Compound & Symmetry & Case & Functional & Remark & Result & experimental value \\
\hline
zinc-blende indium antimonide (InSb) & F4̄3m & - & PET-OMAD-S (machine-learned potential) & - & directionally averaged linear coefficient of thermal expansion (CTE) at 300 K 0.057 ppm/°C; Grüneisen coefficient at a temperature of 300 K 0.007; heat capacity at constant pressure (300 K) 48.34 J/(mol K); S at 298.15 K 87.60 J/(mol K) & linear thermal expansion coefficient = 4.7 10⁻⁶/K (sphalerite, 300 K), Grüneisen parameter = 0.5 (298 K), heat capacity = 49.5 J/(mol K) (298.15 K), standard entropy = 86 J/(mol K) (cubic) \\
VH2 & Fm-3m & element: H & a learned potential, harmonic, on a structure that the potential relaxed and DFT didn't & - & upper-to-lower edge frequency ratio of the lowest phonon band gap (machine-learning potential, 1 if no gap) 3.89; MLIP zero-point energy E_ZPE 179.5 meV per atom; vibrational entropy at 298 K by a learned potential 26.1 J/(mol K); centroid of the H partial VDOS from a machine-learned force field (MLFF) 1330 1/cm; one-dimensional root-mean-square displacement of hydrogen at 298 K (MLIP) 0.122 Å & - \\
wurtzite beryllium oxide (BeO) & - & - & PET-OMAD-S (machine-learned potential) & - & min. optical phonon freq. at Γ (imag. as negative) 299.5 1/cm; directionally averaged linear coefficient of thermal expansion (CTE) at 300 K 5.045 ppm/°C; linear thermal expansion coefficient perpendicular to the c axis at 300 K 5.854 ppm/°C; linear thermal expansion coefficient parallel to the c axis at 300 K 3.426 ppm/°C; Grüneisen coefficient at a temperature of 300 K 0.995; heat capacity at constant pressure (300 K) 26.50 J/(mol K) & linear thermal expansion coefficient = 8 10⁻⁶/K (zincite (ZnO) type, 298 to 573 K), linear thermal expansion coefficient = 7.8 10⁻⁶/K (in the basal plane, 301 to 747 K), linear thermal expansion coefficient = 6.7 10⁻⁶/K (along c, 301 to 747 K), Grüneisen parameter = 1.27 (bromellite, 298 K), heat capacity = 25.76 J/(mol K) (300 K) \\
ε-ferric oxyhydroxide (FeO(OH)) & - & - & r²SCAN+rVV10, quasi-harmonic to first order, at constant pressure & - & CP (r²SCAN, T = 300 K) 62.4 J/(mol K) & FeO(OH) (goethite, Pnma): heat capacity = 74.32 J/(mol K) \\
IrAl₂ & Fm3̄m & - & a learned potential, harmonic, at constant volume, on a structure that the potential relaxed and DFT didn't & - & harmonic phonon heat capacity at 298 K calculated with a machine-learned potential 67.5 J/(mol K) & - \\
khatyrkite (Al₂Cu) & - & at 1.5 GPa & PBEsol & - & min. optical phonon freq. at Γ (imag. as negative) 147.6 1/cm; directionally averaged linear coefficient of thermal expansion (CTE) at 300 K 13.87 ppm/°C; linear thermal expansion coefficient perpendicular to the c axis at 300 K 11.36 ppm/°C; linear thermal expansion coefficient parallel to the c axis at 300 K 18.88 ppm/°C; Grüneisen coefficient at a temperature of 300 K 1.796; heat capacity at constant pressure (300 K) 70.47 J/(mol K) & Al2Cu (I4/mcm) at ambient pressure: linear thermal expansion coefficient = 16.1 10⁻⁶/K, heat capacity = 73.56 J/(mol K) (290 to 373 K, mean over 17-100 C) \\
L21 NbRu₂Al & - & at 12 GPa & PET-OMAD-S (machine-learned potential) & - & min. optical phonon freq. at Γ (imag. as negative) 229.0 1/cm; directionally averaged linear coefficient of thermal expansion (CTE) at 300 K 5.361 ppm/°C; Grüneisen coefficient at a temperature of 300 K 1.693; heat capacity at constant pressure (300 K) 89.36 J/(mol K); S at 298.15 K 95.08 J/(mol K) & - \\
LiAlTe2 & I-42d & - & PBEsol & - & min. optical phonon freq. at Γ (imag. as negative) 45.39 1/cm; directionally averaged linear coefficient of thermal expansion (CTE) at 300 K 8.961 ppm/°C; Grüneisen coefficient at a temperature of 300 K 0.628; heat capacity at constant pressure (300 K) 91.36 J/(mol K); S at 298.15 K 142.44 J/(mol K) & - \\
IrSbAs & P2₁/c & - & PBEsol, harmonic, at constant volume & - & vibrational heat capacity at 298 K from PBEsol harmonic phonon calculations 70.2 J/(mol K) & - \\
Y₂IClO₆ & P2₁2₁2 & element: I & a learned potential, harmonic, at constant volume, on a structure that the potential relaxed and DFT didn't & - & harmonic phonon heat capacity at 298 K calculated with a machine-learned potential 189 J/(mol K) & - \\
Hf4Ni4Sn3Ge & P-43m & - & PET-OMAD-S (machine-learned potential) & - & directionally averaged linear coefficient of thermal expansion (CTE) at 300 K 8.760 ppm/°C; Grüneisen coefficient at a temperature of 300 K 1.573; heat capacity at constant pressure (300 K) 286.3 J/(mol K); S at 298.15 K 399.8 J/(mol K) & - \\
rhombohedral LaNiO₃ & - & - & PBEsol+DMFT at 600 K, paramagnetic & - & m*/m_DFT from DMFT 2.8; DMFT-calculated electronic heat capacity coefficient per f.u. 11.4 mJ/(mol K²); maximum DMFT instantaneous local moment √⟨m_z²⟩ 1.37 Bohr magnetons; DMFT long-time local moment along one axis in the paramagnetic state, maximum over sites 0.6 Bohr magnetons; PM-state E_gap (DMFT) 0.0 eV & Sommerfeld coefficient = 11.7 mJ/(mol K²) (on a single crystal), band gap = 0 eV (a metal, no gap) \\
SrCdSbH & P4/nmm & - & PET-OMAD, quasi-harmonic to first order, at constant pressure, on a structure that the potential relaxed and DFT didn't & - & MLIP-predicted specific heat at constant pressure at 300 K 87.2 J/(mol K) & - \\
cubic yttrium hydride oxide (YHO) & F4̄3m & - & PBEsol, quasi-harmonic to first order, at constant pressure & - & isobaric heat capacity Cp at 300 K (PBEsol) 47.1 J/(mol K) & - \\
LiAu₂Ga₄ & R3̄m & - & a learned potential, quasi-harmonic to first order, at constant pressure, on a structure that the potential relaxed and DFT didn't & - & MLIP-predicted specific heat at constant pressure at 300 K 171.5 J/(mol K) & - \\
Pd₂Ga & Pnma & - & a learned potential, quasi-harmonic to first order, at constant pressure, on a structure that the potential relaxed and DFT didn't & - & MLIP-predicted specific heat at constant pressure at 300 K 73.2 J/(mol K) & - \\
KLuHgF₆ & P6̄ & - & PBEsol, harmonic & - & PBEsol first phonon gap edge ratio (upper/lower, 1 if gapless) 1; harmonic ZPVE at the GGA-PBEsol level 40.6 meV per atom; harmonic lattice entropy at 298 K from PBEsol phonons 260.1 J/(mol K) & - \\
IrPd & P4/mmm & - & PBEsol & - & directionally averaged linear coefficient of thermal expansion (CTE) at 300 K 8.220 ppm/°C; Grüneisen coefficient at a temperature of 300 K 2.519; heat capacity at constant pressure (300 K) 50.28 J/(mol K); S at 298.15 K 71.38 J/(mol K) & - \\
LaRu₆Pd₂Ga₈ & I4/mmm & - & PBEsol, quasi-harmonic to first order, at constant pressure, with the electrons' part, if any & - & isobaric heat capacity Cp at 300 K (PBEsol) 418 J/(mol K) & - \\
sodium tetrafluoroaluminate (NaAlF4) & P2₁/m & - & a learned potential, harmonic, on a structure that the potential relaxed and DFT didn't & - & upper-to-lower edge frequency ratio of the lowest phonon band gap (machine-learning potential, 1 if no gap) 1.05; MLIP zero-point energy E_ZPE 61.4 meV per atom; vibrational entropy at 298 K by a learned potential 126.6 J/(mol K) & - \\
BaSmCuFeO₅ & P4mm & - & PBEsol, harmonic, at constant volume & - & vibrational heat capacity at 298 K from PBEsol harmonic phonon calculations 189.0 J/(mol K) & - \\
CsTaB₂O₆ & Pmn2₁ & - & PBEsol, harmonic, at constant volume & - & vibrational heat capacity at 298 K from PBEsol harmonic phonon calculations 164 J/(mol K) & - \\
Yb₃LuPd₄ & Im3̄m & - & PBEsol, quasi-harmonic to first order, at constant pressure, with the electrons' part, if any & - & isobaric heat capacity Cp at 300 K (PBEsol) 209.6 J/(mol K) & - \\
sodium (Na) & Im3̄m & - & PET-OMAD-S (machine-learned potential) & doubtful & directionally averaged linear coefficient of thermal expansion (CTE) at 300 K 61.63 ppm/°C; Grüneisen coefficient at a temperature of 300 K 1.316; heat capacity at constant pressure (300 K) 26.33 J/(mol K); S at 298.15 K 49.56 J/(mol K) & linear thermal expansion coefficient = 72 10⁻⁶/K (bcc, 273 to 373 K), Grüneisen parameter = 1.25 (298 K, from thermal expansion data), heat capacity = 28.24 J/(mol K) (bcc, 298 K), standard entropy = 51.3 J/(mol K) (bcc, 298 K) \\